First-principles data

Q: What does r2SCAN with HSE06 band edges give for a H interstitial in tetragonal LaBiCu2O2Se2 in P4mm?
A: The donor level (0/+1) above E_v is 1.01 eV and the donor level (0/+1) below E_c is 0.00 eV.

Q: What does r2SCAN+rVV10 give for cubic Th3Bi4 in I-43d?
A: The shear modulus μ is 41.2 GPa, the Young's modulus E is 105 GPa, the Poisson ratio (ν) is 0.27, the ρ is 11.4 g cm⁻³, the incompressibility K is 76.9 GPa and the A_U is 0.07.

Q: What does r2SCAN give for tetragonal Ca2CuZn3Al4 in P-4m2?
A: The atomic volume is 18.9 Å^3/atom.

Q: What does r2SCAN give for a (100)-oriented surface of tetragonal CaTaRh2 in P4/mmm (half a plane of Rh termination above CaTa)?
A: The isotropic surface stress f (tensile positive) is 0.9 N/m.

Task: estimate the r2SCAN result for tetragonal HfZrRh2Sb2 in P-4m2.
Answer: magnetization M 0.00 μB per atom

Task: estimate the r2SCAN result for hexagonal Th2CuSi3 in P-6m2.
Answer: Fermi-level density of states g(E_F) in the presence of SOC 0.37 per eV per atom

Q: What does r2SCAN give for BaScSi in P4/nmm (remark: metallic, and in good metals electrons carry most of the heat)?
A: The Wiedemann–Franz electronic thermal conductivity at 300 K is 8.4 W/(m·K), the B/G is 2.04, the longitudinal acoustic velocity is 4.04 km s⁻¹, the shear wave velocity is 2.20 km s⁻¹, the Debye velocity is 2.45 km s⁻¹, the Debye characteristic temperature is 237 K and the minimum lattice thermal conductivity is 0.49 W/(m·K).

Q: What does HSE06+SOC give for InGeSe in R-3m?
A: The undoped electrical conductivity over relaxation time along the a axis at 600 K is 0.0020 ×10¹⁸ per Ω m s, the undoped electrical conductivity over relaxation time along the a axis at 900 K is 0.037 ×10¹⁸ per Ω m s, the intrinsic c-axis conductivity per unit relaxation time (σ_c/τ) at T = 600 K is 0.0036 ×10¹⁸ per Ω m s and the intrinsic c-axis conductivity per unit relaxation time (σ_c/τ) at T = 900 K is 0.061 ×10¹⁸ per Ω m s.

Task: estimate the r2SCAN result for rhombohedral Sc4Ti3N7 in R-3.
Answer: ρ 4.80 g cm⁻³, ΔE vs. competing phases 3 meV atom⁻¹, cohesive energy per atom 6.62 eV atom⁻¹ and electronic density of states at the Fermi level N(E_F) 0.30 per eV per atom

Task: estimate the r2SCAN+rVV10 result for orthorhombic CsAgPuS3 in Cmcm.
Answer: E_hull 0.0 meV atom⁻¹, cohesive energy per atom 4.26 eV atom⁻¹, ρ 5.95 g cm⁻³ and formation energy with SOC -1.449 eV atom⁻¹

Task: estimate the r2SCAN+rVV10 result for monoclinic NaSn2SbBr8 in P2/m.
Answer: E_hull 42 meV atom⁻¹, cohesive energy per atom 2.79 eV atom⁻¹, ρ 4.27 g cm⁻³ and formation energy with SOC -0.885 eV atom⁻¹

Task: estimate the PBEsol result for MnAlF5 in Immm (+2.4% biaxial strain in the (100) plane).
Answer: lowest optical phonon frequency at Γ (imaginary shown as negative) 83.82 cm-1

Q: What does HSE06 give for the nitrogen–vacancy centre (N_C–V_C) in cubic carbon in Fd-3m?
A: The E_bind (energy cost of separating the pair) for N_C^+1 + V_C^0 -> (N_C–V_C)^+1 is 2.10 eV, the E_bind (energy cost of separating the pair) for N_C^+1 + V_C^-1 -> (N_C–V_C)^0 is 3.47 eV, the E_bind (energy cost of separating the pair) for N_C^0 + V_C^-1 -> (N_C–V_C)^-1 is 4.31 eV and the E_bind (energy cost of separating the pair) for N_C^-1 + V_C^-1 -> (N_C–V_C)^-2 is 4.01 eV.

In the lab, BN (F-43m) shows a volume of 5.91 Å³/atom (diffraction).
Q: What does r2SCAN give for hexagonal boron nitride in P6_3mc?
A: The atomic volume is 11.3 Å^3/atom.

Q: What does HSE06 give for monoclinic RbMgVCl6 in C2?
A: The theoretical E_g (direct) is 3.01 eV.

Q: What does r2SCAN give for a (100)-oriented surface of monoclinic SrTi2O5 in C2 (O termination above TiO, from the bulk band edges)?
A: The surface electron affinity χ is 3.88 eV.